Calculated properties

Task: estimate the r2SCAN result for rhombohedral sodium strontium fluoride (Na4SrF6) in R-3c, rhombohedral.
Answer: atomic volume 17.7 Å³ per atom

Task: estimate the r2SCAN result for cubic Y-Mg-Pt-Ag compound YMgPtAg in F-43m, cubic.
Answer: atomic volume 19.7 Å³ per atom

Q: What does HSE06+D3 give for orthorhombic CdHg2Te2S in Cmc21, orthorhombic?
A: The atomic volume is 30.2 Å³ per atom.

Task: estimate the rMS-RPBEl result for Mg3Y2Mn in P4/mmm (remark: doubtful: it relaxed to a cell whose proportions differ from the given one's by over 8%).
Answer: atomic volume 25.1 Å³ per atom

Task: estimate the PBEsol result for BaTa3S7 in P-6.
Answer: atomic volume 21.5 Å³ per atom

Task: estimate the r2SCAN+U result for orthorhombic MnMgLa2Sr2O8 in Pmm2, orthorhombic.
Answer: atomic volume 13.2 Å³ per atom

Task: estimate the r2SCAN result for tetragonal Mn2CaB2C in I4/mmm, tetragonal.
Answer: atomic volume 12.6 Å³ per atom

Task: estimate the r2SCAN result for a configurationally random alloy of TixHf1−xSi (x = 0.5) in Pnma, orthorhombic.
Answer: atomic volume 15.9 Å³ per atom

In experiments on OsB2 (Pmmn), the volume is 9.18 Å³/atom (diffraction).
Q: What does AM05 give for orthorhombic OsB2 in Pmmn?
A: The atomic volume is 9.0 Å³ per atom.

Q: What does r2SCAN+rVV10 give for monoclinic lithium lutetium yttrium telluride (Li2LuYTe4) in P2/m, monoclinic?
A: The atomic volume is 27.9 Å³ per atom.

In experiments on Ni3Sn (Fm-3m), the volume is 13.37 Å³/atom (diffraction).
Task: estimate the r2SCAN result for orthorhombic Ni-Sn compound Ni3Sn in Pmmn, orthorhombic.
Answer: atomic volume 12.6 Å³ per atom

Task: estimate the PET-OMat-S+D3(BJ) (machine-learned potential) result for rhombohedral In4BNP4 in R3m, rhombohedral (-3.6% uniaxial strain parallel to [0001]).
Answer: atomic volume 20.2 Å³ per atom

Task: estimate the r2SCAN+rVV10 result for trigonal Sc2CHF in P-3m1, trigonal.
Answer: atomic volume 11.4 Å³ per atom

Q: What does r2SCAN give for CrRu2Zn in P4/mmm?
A: The atomic volume is 13.1 Å³ per atom.

Task: estimate the r2SCAN result for orthorhombic vanadium cobalt arsenide (VCoAs) in Pnma, orthorhombic.
Answer: atomic volume 12.9 Å³ per atom

Task: estimate the r2SCAN result for Zr3GaC in Cmcm.
Answer: atomic volume 17.8 Å³ per atom

Q: What does r2SCAN+rVV10 give for hexagonal Sr-In-Bi compound SrIn2Bi2 in P63/mmc, hexagonal?
A: The atomic volume is 35.6 Å³ per atom.

Q: What does HSE06 give for tetragonal Sc-Zr-In compound Sc2ZrIn in P4/mmm, tetragonal?
A: The atomic volume is 23.2 Å³ per atom.

Q: What does r2SCAN+SOC give for trigonal strontium magnesium gold silicide (SrMgAu2Si2) in P-3m1, trigonal?
A: The atomic volume is 20.2 Å³ per atom.

Q: What does r2SCAN+rVV10 give for Ho3Rh2In4 in P-6?
A: The atomic volume is 21.7 Å³ per atom.

Task: estimate the r2SCAN result for orthorhombic Nb-V-Ni-Ir compound NbVNiIr in Pmmm, orthorhombic.
Answer: atomic volume 13.9 Å³ per atom

Q: What does r2SCAN give for tetragonal Al2Cu2Pd2TiMg in P-4m2, tetragonal?
A: The atomic volume is 14.4 Å³ per atom.

Task: estimate the r2SCAN result for triclinic copper zirconium oxide (Cu2ZrO5) in P-1, triclinic.
Answer: atomic volume 11.5 Å³ per atom

Task: estimate the AM05 result for trigonal cesium zinc indium fluoride (CsZnInF6) in P312, trigonal.
Answer: atomic volume 19.5 Å³ per atom